As measured, AgCl (Fm-3m) has a highest zone-centre phonon of 119 cm⁻¹ (25 K, far-infrared reflection). Within HSE06 hybrid DFT, AgCl (silver chloride) (space group P6₃/mmc, no. 194) is found to have a strongest IR peak position in HSE06 of 99 cm⁻¹, an integrated molar absorption coefficient of the strongest IR line at the HSE06 level of 151 km/mol per formula unit, a volume-normalized sum of all IR mode intensities calculated with HSE06 of 5.05 km/mol per Å³, a relative contribution of the most intense peak to the total infrared intensity at the HSE06 level of 67 % and a maximum phonon frequency ω_max at Γ (HSE06, no NAC) of 183 cm⁻¹.
As measured, MgV2O6 (C2/m) has a highest zone-centre phonon of 922 cm⁻¹ (monoclinic brannerite-type, powder, 300 K, Raman). MgV2O6 (space group C2/m) was studied in HSE06 hybrid DFT, where its strongest IR peak position in HSE06 equals 551 cm⁻¹, its integrated molar absorption coefficient of the strongest IR line at the HSE06 level equals 3322 km/mol per formula unit, its volume-normalized sum of all IR mode intensities calculated with HSE06 equals 78.40 km/mol per Å³, its relative contribution of the most intense peak to the total infrared intensity at the HSE06 level equals 36 % and its maximum phonon frequency ω_max at Γ (HSE06, no NAC) equals 1058 cm⁻¹.